At the HSE06 level, Ag3TiF7 in No. 8 shows a computed smallest direct gap of 4.005 eV.
At the PBEsol level, LaYbH2O4 in No. 6 (ε_biax = -2.4% in the (100) plane) (remark: 4f levels left out) shows a computed smallest direct gap of 3.946 eV.
At the HSE06 level, cubic spinel cadmium indate (ε_biax = +2% in the (110) plane) shows a computed smallest direct gap of 2.435 eV.
According to TM, AlB4N3P2 in R3m has a computed smallest direct gap of 1.260 eV.
At the HSE06 level, Cu2CdSiSeTe3 in No. 8 shows a computed smallest direct gap of 1.265 eV and a m_h* (harmonic average over directions) of 0.248 m_0.
According to HSE06, Li2GeSe3 in No. 44 ((001) biaxial strain, ε_∥ = +2%, ε_⊥ = 0) has a computed smallest direct gap of 1.566 eV, a strain-induced change in total energy of 4.240 meV atom⁻¹ and a mean biaxial stress (tension positive) of 1.377 GPa.
At the HSE06+D3(BJ) level, InGa3Te2Se2 in R3m (+1% biaxial strain in the (0001) plane, other dimensions held) shows a computed smallest direct gap of 0.695 eV, a strain-induced change in total energy of 1.809 meV atom⁻¹ and a mean biaxial stress (tension positive) of 1.047 GPa.
At the WC level, Sr2AlO3H in No. 107 (external pressure of 3 GPa) shows a computed smallest direct gap of 4.383 eV.
At the sX-LDA level, InGa2Al3P6 in No. 115 (external pressure of 0.5 GPa) shows a computed smallest direct gap of 1.896 eV.
According to mBEEF, wurtzite beryllium sulphide (external pressure of 4 GPa) has a computed smallest direct gap of 5.909 eV.
In the lab, HfO2 (monoclinic, P21/c) at ambient pressure shows a smallest direct gap of 5.61 eV (powder, 300 K, diffuse reflectance). At the GLLB-SC level, monoclinic hafnium dioxide (external pressure of 6 GPa) shows a computed smallest direct gap of 7.288 eV.
According to PBEsol, the (001) surface of BiGaO3 in Pcca (5.0 Å film) has a computed smallest direct gap of 2.273 eV.
At the HSE12s level, Na3VSSe3 in No. 160 (in the unit cell of Ag3VSSe3) shows a computed smallest direct gap of 2.909 eV.
According to evGW@r2SCAN, AsN2F5 in No. 71 has a computed smallest direct gap of 11.60 eV.
At the HSE06 level, ThTeF2 in Pmmn shows a computed smallest direct gap of 2.105 eV.
According to HSE06, CdZn2S2Se in No. 160 has a computed smallest direct gap of 1.814 eV.
At the N12 level, Li4UO5 in No. 87 (ε_biax = +0.75% in the (001) plane) shows a computed smallest direct gap of 2.034 eV.
At the HSE06 level, MgGa2Se3Te in P1 (-0.75% uniaxial strain along [010]) shows a computed smallest direct gap of 2.569 eV.
According to PBEsol, TiPdPb in No. 216 (in the unit cell of TiPdSn) has a computed smallest direct gap of 1.209 eV.
According to TASK, Pb3CdSeTe3 in No. 8 (external pressure of 2 GPa) has a computed smallest direct gap of 1.759 eV.
At the HSE06 level, C10H8Br2F2N2Ni in No. 2 (external pressure of 0.5 GPa) shows a computed smallest direct gap of 3.648 eV.
According to PBEsol, InAlBP3 in No. 31 has a computed smallest direct gap of 0.334 eV.
At the HSE06+D3 level, YbOCl in R-3m (-3% uniaxial strain along [11-20], other dimensions held) (remark: 4f levels left out) shows a computed smallest direct gap of 6.534 eV, a strain-induced change in total energy of 8.177 meV atom⁻¹ and a σ (uniaxial, tension positive) of -4.753 GPa.
At the B3LYP level, NaBe4As3 in No. 166 shows a computed smallest direct gap of 2.855 eV.
Experimentally, In2CdS4 (Fd-3m) has a smallest direct gap of 2.62 eV (300 K, absorption). According to revTPSS, spinel In2CdS4 has a computed smallest direct gap of 1.482 eV.
At the HISS level, a 2D form of VSe2H (bilayer, 180° twist, Se on top of H) shows a computed smallest direct gap of 2.838 eV.
According to HSEsol, MgIn2HfO6 in No. 146 (uniaxial [11-20] strain of -4.5%) has a computed smallest direct gap of 4.128 eV.
According to HISS, Sr4GeTeI2 in No. 10 (ε = +3% along [100], all other strain components zero) has a computed smallest direct gap of 0.818 eV, a strain-induced change in total energy of 4.842 meV atom⁻¹ and a σ (uniaxial, tension positive) of 1.296 GPa.
At the GW (G0W0@r2SCAN) level, Ca3Sn2PbS6 in No. 12 (remark: doubtful: the gap is so narrow that the bands may be crossed or inverted) shows a computed smallest direct gap of 0.138 eV.
At the r2SCAN+rVV10 level, Mg2Cd2ZnSe5 in No. 119 shows a computed smallest direct gap of 1.809 eV.
At the HSE06 level, Fr5CuO2Se in P4/mmm (on the lattice of Fr5CuO2Po) shows a computed smallest direct gap of 1.436 eV.
At the HSE06 level, NaCaAs in No. 216 shows a computed smallest direct gap of 2.373 eV and a median photon energy of the optical transitions of 4.866 eV.